* Ti6MnFe (I4/mmm): r2SCAN volume 15 Å³/atom
* BaAuO2 (C2/m): r2SCAN volume 18 Å³/atom
* Zr2Ti3Ir (R-3m): PBEsol volume 18 Å³/atom
* Ti2Cr4Ga3C3 (C2/c): r2SCAN volume 12 Å³/atom
* SrAu2GeSe2S2 (C2): r²SCAN+rVV10 volume 25 Å³/atom
* Ti4Pt2In5 (P2/m): r2SCAN volume 19 Å³/atom
* Ti3O (P63/mmc): r2SCAN volume 13 Å³/atom; vs expt.: Ti3O (P-31c): volume = 13.72 Å³/atom (diffraction)
* Fe3Co4Al (P4/mmm): r2SCAN volume 11 Å³/atom